compound; space group; method; V/N [Å^3/atom]; measured
UPr3O6Cl3; No. 176; DFT (r2SCAN); 17; -
CdBr2; R-3m; rVV10; 29; -
AlFeCu2Sr2O7; No. 46; r2SCAN+U; 12; -
Ti2BaO5; No. 62; DFT (PBEsol); 14; Ti2BaO5 (C2): volume 12.70 Å³/atom (293 K, diffraction)